Simulation summary

With HSE06, we obtain for Mo2H (I41/amd) a ΔEf of 0.15 eV per atom.
Calculations on TiTa₂S₂Se₄ (P3m1, No. 156) with MACE-MPA-0 (machine-learned potential) (remark: doubtful: it includes the strain energy of another functional's geometry) yield a ΔEf of -0.92 eV per atom.
Calculations on ordered ZnSe₀.₄Te₀.₆ (R3m, No. 160) with LDA yield a ΔEf of -0.35 eV per atom.
With BLYP, we obtain for B2 ZrCo (Pm-3m) a ΔEf of -0.35 eV per atom. Experiment gives it a formation enthalpy of -71.6 kJ/mol, or -0.371 eV/atom (298 K, direct synthesis calorimetry).
Calculations on BaTiN₂ (P4/nmm, No. 129) with PBEsol yield a ΔEf of -1.45 eV per atom.
Calculations on W₄O₁₁ (P2/c, No. 13) with r2SCAN yield a ΔEf of -2.20 eV per atom. In experiments on W4O11 (phase not stated), the formation enthalpy is -741 kcal/mol (298 K).
Calculations on Hf₃NiRh₂ (P4/mmm, No. 123) with MACE-MPA-0 (machine-learned potential) yield a ΔEf of -0.74 eV per atom.
Calculations on Pb₂OsF₈ (P1̄, No. 2) with r2SCAN+rVV10 yield a ΔEf of -2.30 eV per atom.
Calculations on LuPo (lutetium polonide) (Fm3̄m, No. 225) with optB88-vdW yield a ΔEf of -0.70 eV per atom.
Calculations on MnCu₅Ge₂ (P4/mmm, No. 123) with r2SCAN yield a ΔEf of 0.01 eV per atom.
With r2SCAN, we obtain for Ca₆Mg₂N (Fm3̄m, No. 225) a ΔEf of -0.36 eV per atom.
Calculations on MoFe₃B₄ (Pm, No. 6) with PET-OMat-S (machine-learned potential) yield a ΔEf of -0.35 eV per atom.
With r2SCAN, we obtain for Lu₂Co₃Ru (R3̄m, No. 166) (no spin) a ΔEf of -0.13 eV per atom.
Calculations on CaYS₂ (P4/mmm, No. 123) with r2SCAN yield a ΔEf of -2.35 eV per atom.
With r2SCAN, we obtain for BaSr₃Ni₄Si₄ (I4mm, No. 107) a ΔEf of -0.52 eV per atom.
Calculations on ZrZn3 (Pm-3m) with r2SCAN yield a ΔEf of -0.28 eV per atom.
With r2SCAN, we obtain for YFeSi3 (Cmmm) a ΔEf of -0.45 eV per atom.
With HSE06, we obtain for Ag2CdHfSe2Te2 (Fmm2) a ΔEf of -0.61 eV per atom.
With r2SCAN, we obtain for K₂ZrF₆ (dipotassium hexafluorozirconate) (Cmcm, No. 63) a ΔEf of -3.69 eV per atom.
With r2SCAN, we obtain for Li₃NbO₄ (trilithium niobate) (I4̄3m, No. 217) a ΔEf of -2.63 eV per atom.
With r2SCAN+rVV10, we obtain for Cs₂SrCu₂I₆ (C2/m, No. 12) a ΔEf of -1.20 eV per atom.
Calculations on Zr₂Ge (I4/mcm, No. 140) with MACE-MPA-0 (machine-learned potential) yield a ΔEf of -0.74 eV per atom.
Calculations on Eu₂Mo₄O₁₅ (P1̄, No. 2) with r2SCAN yield a ΔEf of -2.43 eV per atom.
Calculations on CeIr₃B₂ (P6/mmm, No. 191) with r2SCAN yield a ΔEf of -0.75 eV per atom.
With r2SCAN+U+rVV10, we obtain for NaTi₂Cl₇ (P2₁/m, No. 11) a ΔEf of -1.89 eV per atom.
Calculations on Ca2InBi5 (Cmmm) with r2SCAN+rVV10 yield a ΔEf of -0.43 eV per atom.
With r2SCAN, we obtain for Li₂Si₂O₅ (LS2) (Ccc2, No. 37) a ΔEf of -2.83 eV per atom. When Li2Si2O5 (Ccc2) is measured, the formation enthalpy is -2560 kJ/mol, or -2.948 eV/atom (powder, 298.15 K, hydrofluoric acid solution calorimetry).
With r2SCAN, we obtain for Ta₃Co₃N (Fd3̄m, No. 227) a ΔEf of -0.49 eV per atom.
Calculations on K2CdSnI6 (R3) with HSE06 yield a ΔEf of -1.06 eV per atom.
Calculations on Ba₁₆GdSc₁₅O₄₀ (Pm, No. 6) with r2SCAN yield a ΔEf of -3.41 eV per atom.
Calculations on Fe₂Al (Pnma, No. 62) with r2SCAN yield a ΔEf of -0.19 eV per atom.
With r2SCAN+rVV10, we obtain for BaCu4S4 (I4/m) a ΔEf of -0.77 eV per atom.